formula  symmetry  case  functional  result  experiment
antifluorite Rb2Se  Fm-3m  -  PET-OMAD-S (machine-learned potential)  lowest zone-center optical phonon frequency (negative if imaginary) 77.24 cm⁻¹; mean linear thermal expansivity at 300 K 22.07 ppm/K; mean Gruneisen parameter ⟨γ⟩ (300 K) 1.023; constant-pressure heat capacity at 300 K 75.48 J/(mol K); standard entropy at 298.15 K 159.66 J/(mol K)  heat capacity = 74.7 J/(mol K) (powder, 298.15 K, from fit to data at 310-800 K, differential scanning calorimetry)
rhombohedral NaInO2  No. 166  -  PBEsol  lowest zone-center optical phonon frequency (negative if imaginary) 146.6 cm⁻¹; mean linear thermal expansivity at 300 K 14.01 ppm/K; in-plane (⊥ c) coefficient of linear thermal expansion at 300 K 10.33 ppm/K; CTE ∥ c at 300 K 21.38 ppm/K; mean Gruneisen parameter ⟨γ⟩ (300 K) 1.438; constant-pressure heat capacity at 300 K 85.56 J/(mol K)  -
trigonal GaAlBP3  No. 156  -  PBEsol  lowest zone-center optical phonon frequency (negative if imaginary) 80.29 cm⁻¹; mean linear thermal expansivity at 300 K 4.157 ppm/K; in-plane (⊥ c) coefficient of linear thermal expansion at 300 K 5.309 ppm/K; CTE ∥ c at 300 K 1.851 ppm/K; mean Gruneisen parameter ⟨γ⟩ (300 K) 0.640; constant-pressure heat capacity at 300 K 119.70 J/(mol K)  -
orthorhombic ZrTi2C3  No. 71  -  PET-OMAD-S (machine-learned potential)  lowest zone-center optical phonon frequency (negative if imaginary) 236.4 cm⁻¹; mean linear thermal expansivity at 300 K 4.996 ppm/K; mean Gruneisen parameter ⟨γ⟩ (300 K) 1.310; constant-pressure heat capacity at 300 K 109.38 J/(mol K); standard entropy at 298.15 K 90.60 J/(mol K)  -
Heusler TiNi2Ga  -  -  PBEsol  lowest zone-center optical phonon frequency (negative if imaginary) 123.1 cm⁻¹; mean linear thermal expansivity at 300 K 12.03 ppm/K; mean Gruneisen parameter ⟨γ⟩ (300 K) 2.074; constant-pressure heat capacity at 300 K 97.68 J/(mol K); standard entropy at 298.15 K 129.36 J/(mol K)  -
ilmenite-type MgSiO3  -  pressure: 9 GPa  PBEsol  lowest zone-center optical phonon frequency (negative if imaginary) 304.0 cm⁻¹; mean linear thermal expansivity at 300 K 5.122 ppm/K; in-plane (⊥ c) coefficient of linear thermal expansion at 300 K 4.519 ppm/K; CTE ∥ c at 300 K 6.327 ppm/K; mean Gruneisen parameter ⟨γ⟩ (300 K) 1.223; constant-pressure heat capacity at 300 K 77.25 J/(mol K)  MgSiO3 (R-3) at ambient pressure: linear thermal expansion coefficient = 8.13 10⁻⁶/K (298 to 876 K, X-ray cell volumes), heat capacity = 77 J/(mol K) (300 K, smoothed fit to three published calorimetric data sets); MgSiO3 (enstatite, Pbca) at ambient pressure: Grüneisen parameter = 1.23 (300 K); MgSiO3 (ilmenite, R-3) at ambient pressure: linear thermal expansion coefficient = 10 10⁻⁶/K (along c, 298 to 876 K)
trigonal CaZn2As2  No. 164  -  PBEsol  lowest zone-center optical phonon frequency (negative if imaginary) 61.59 cm⁻¹; mean linear thermal expansivity at 300 K 14.11 ppm/K; in-plane (⊥ c) coefficient of linear thermal expansion at 300 K 11.79 ppm/K; CTE ∥ c at 300 K 18.74 ppm/K; mean Gruneisen parameter ⟨γ⟩ (300 K) 1.403; constant-pressure heat capacity at 300 K 121.00 J/(mol K)  -
orthorhombic BaSn  No. 63  -  PET-OMAD-S (machine-learned potential)  lowest zone-center optical phonon frequency (negative if imaginary) 50.33 cm⁻¹; mean linear thermal expansivity at 300 K 16.19 ppm/K; mean Gruneisen parameter ⟨γ⟩ (300 K) 1.198; constant-pressure heat capacity at 300 K 50.10 J/(mol K); standard entropy at 298.15 K 103.48 J/(mol K)  -
Heusler HfNi2Ga  -  -  PBEsol  lowest zone-center optical phonon frequency (negative if imaginary) 118.8 cm⁻¹; mean linear thermal expansivity at 300 K 11.88 ppm/K; mean Gruneisen parameter ⟨γ⟩ (300 K) 2.134; constant-pressure heat capacity at 300 K 99.48 J/(mol K); standard entropy at 298.15 K 146.80 J/(mol K)  -
cubic HfNiGe  No. 216  -  PBEsol  lowest zone-center optical phonon frequency (negative if imaginary) 200.1 cm⁻¹; mean linear thermal expansivity at 300 K 7.629 ppm/K; mean Gruneisen parameter ⟨γ⟩ (300 K) 1.521; constant-pressure heat capacity at 300 K 70.44 J/(mol K); standard entropy at 298.15 K 91.23 J/(mol K); optical anisotropy Δn (ne − no) 0.000  -
3R-LaCuO2  -  -  PBEsol  lowest zone-center optical phonon frequency (negative if imaginary) 112.8 cm⁻¹; mean linear thermal expansivity at 300 K 2.566 ppm/K; mean Gruneisen parameter ⟨γ⟩ (300 K) 0.426; constant-pressure heat capacity at 300 K 84.08 J/(mol K); standard entropy at 298.15 K 110.40 J/(mol K)  -
delta′-NbN  P63/mmc  -  PBEsol  lowest zone-center optical phonon frequency (negative if imaginary) 176.0 cm⁻¹; mean linear thermal expansivity at 300 K 4.747 ppm/K; in-plane (⊥ c) coefficient of linear thermal expansion at 300 K 6.214 ppm/K; CTE ∥ c at 300 K 1.811 ppm/K; mean Gruneisen parameter ⟨γ⟩ (300 K) 1.658; constant-pressure heat capacity at 300 K 37.18 J/(mol K)  NbN (cubic, Fm-3m): linear thermal expansion coefficient = 10.1 10⁻⁶/K (293 to 1273 K); NbN (fcc, Fm-3m): linear thermal expansion coefficient = 10.1 10⁻⁶/K; NbN (phase not stated): linear thermal expansion coefficient = 10.1 10⁻⁶/K (293 to 543 K), heat capacity = 38.99 J/(mol K) (298.15 K)